## Li₂YSbTe₂Se₂ in P2/m
DFT (LDA) results
remark: doubtful: the cell and its end members may not have kept one structure
energy of mixing from Li2YSbTe4 and Li2YSbSe4 in the P2/m structure: 46.39 meV/atom

## calcium manganese fluoride CaMnF₆ in Fm3̄m
PBEsol+U results
net magnetic moment: 0.38 μB/atom

## Mg₄Te₃S in Pmn2₁, Vac_S
DFT-HSE06 results
remark: further charges may be stable
transition level above valence band (+2/0): 1.38 eV
transition level below conduction band (+2/0): 1.96 eV
transition level above valence band (0/-1): 3.09 eV
transition level below conduction band (0/-1): 0.25 eV

## TiGe3 in Cmcm
GAM results
volume: 16.6 Å³/atom

## MoOBr₂ in C2/m, under an applied pressure of 2 GPa
rev-vdW-DF2 results
volume: 20.4 Å³/atom

## C10H10V in P21/c
r²SCAN+rVV10 results
mean Bader basin volume (V): 14.1 Å³
mean Bader basin volume (C): 11.5 Å³
mean Bader basin volume (H): 6.6 Å³

## barium silver scandium selenide BaAg₂ScSe₄ in I222
r²SCAN+rVV10 results
interband ε2 (3 eV): 4.5
interband ε2 (5 eV): 5.2

## RbAsP₂O₈ in P3̄
DFT-r2SCAN results
mean electron effective mass: 1.40 m_e

## Ca2Rh3Sb in R-3m
DFT-r2SCAN results
width of hyperbolic range: 0.00 eV
mean interband ε2 from 800 to 2500 nm: 41

## PrPS in Pnma
r²SCAN+rVV10 results
volume: 22.3 Å³/atom

## yttrium magnesium gallium sulfide YMgGaS₄ in Imma, 600 K
DFT-r2SCAN results
lattice thermal conductivity within one 100 nm grain (a): 2.1 W/(m K)
lattice thermal conductivity within one 100 nm grain (b): 2.1 W/(m K)
lattice thermal conductivity within one 100 nm grain (c): 1.8 W/(m K)

## Ni-Pt-Zn compound NiPt₁₂Zn₃ in P4/mmm
DFT-r2SCAN results
field gradient Vzz (Ni): 4.12 ×10²¹ V/m²
field gradient's asymmetry (Ni): 0.00
quadrupole coupling size (Ni): 16.1 MHz
highest NQR line (Ni): 8.07 MHz

## PbTi3O7 in P21/m, Ti vacancy, site 2e at 0.25 0.25 0.66
r²SCAN with HSE06 band edges results
remark: further charges may be stable
zero phonon line (electron capture at charge -2): 2.28 eV
relaxation energy (electron capture at charge -2): 1.18 eV
mean phonon energy (electron capture at charge -2): 59 meV
lower bound on the Huang Rhys factor (electron capture at charge -2): 20.1
classical barrier to nonradiative capture (electron capture at charge -2): 0.26 eV
emission peak if radiative (electron capture at charge -2): 1.10 eV

## LaMg2InSn in I4mm
DFT-r2SCAN results
interband ε2 (0.5 eV): 71
interband ε2 (0.75 eV): 29
interband ε2 (1 eV): 19
interband ε2 (1.25 eV): 23
interband ε2 (1.5 eV): 23
interband ε2 (2 eV): 19

## Zn₂PCl in I4̄2d
DFT-r2SCAN results
density: 3.74 g/cm³
energy above competing phases: 19 meV/atom
cohesive energy: 2.58 eV/atom

## O in Cmme
RPA@r²SCAN results
remark: doubtful: it includes the strain energy of another functional's geometry
energy relative to the C2/m structure: 207.0 meV/atom

## Y-Ni-Sn compound YNiSn in P6̄2m
DFT-r2SCAN results
bulk modulus: 101 GPa

## V-Fe compound V₃Fe₄ in I4/mmm, under biaxial strain of -2% in the (001) plane
DFT-PBEsol results
remark: doubtful
volume: 11.3 Å³/atom

## Sc-Cu-Ag-Ga compound Sc₄Cu₂AgGa in R3̄m
DFT-r2SCAN results
colour CIELAB (L*): 70
colour CIELAB (a*): 4
colour CIELAB (b*): 0.00
colour CIELAB (C*): 4

## Mg-Mo-Rh compound Mg₂MoRh₃ in P4/mmm
DFT-r2SCAN results
states at the Fermi level: 0.66 per eV per atom

## titanium tin oxide TiSnO₄ in I4₁md
DFT-HSE06 results
computed smallest direct gap: 3.434 eV

## B20 CoSi in P2₁3
DFT-PBEsol results
remark: without LO-TO splitting
highest zone-center phonon frequency: 437 cm-1
expt.: highest zone-centre phonon = 420 cm⁻¹ (single crystal, infrared reflectivity)

## hexagonal Y₂O₂S in P3̄m1
DFT-r2SCAN results
computed band gap: 3.41 eV
expt.: band gap = 4.6 eV

## Mn-Pd-In compound MnPd₅In₂ in Fmmm
DFT-r2SCAN results
states at the Fermi level: 0.31 per eV per atom

## Al6N2P3As in P3m1, -1% biaxial strain in the (0001) plane
Hartree-Fock results
computed band gap: 5.90 eV

## GaBF₄ in Pnma, holes in the valence band
HSE06 + spin-orbit coupling results
remark: The holes are so heavy that they may hop rather than move in bands, which the calculation assumes
highest power factor over relaxation time (300 K): 15 ×10¹⁰ W/(m K² s)
highest power factor over relaxation time (600 K): 20 ×10¹⁰ W/(m K² s)
highest power factor over relaxation time (900 K): 23 ×10¹⁰ W/(m K² s)

## nickel zirconium telluride NiZr₂Te₄ in Cm
r²SCAN+rVV10 results
states at the Fermi level: 0.14 per eV per atom

## Zr₂InN(0001) (P6₃/mmc) contact on ScVO₄(101) (I4₁/amd)
r²SCAN+rVV10 with HSE06 band edges results
remark: this method failed a lab check: a barrier's change between two metals on one substrate
electron barrier: 0.11 eV
hole barrier: 4.03 eV

## LiTaAs₂O₆ in C2
DFT-HSE06 results
computed band gap: 5.12 eV

## SrLaMgRuO₆ in Pc, 300 K
DFT-r2SCAN results
lattice thermal conductivity (a): 3.7 W/(m K)
lattice thermal conductivity (b): 3.2 W/(m K)
lattice thermal conductivity (c): 3.8 W/(m K)

## Hf4NiCuSb2 in Pm
DFT-r2SCAN results
resistivity times mean free path along worst axis: 67.3 ×10⁻¹⁶ Ω m²

## Ge₂Se₃ in P2₁/c
optB86b-vdW results
formation energy: -0.14 eV/atom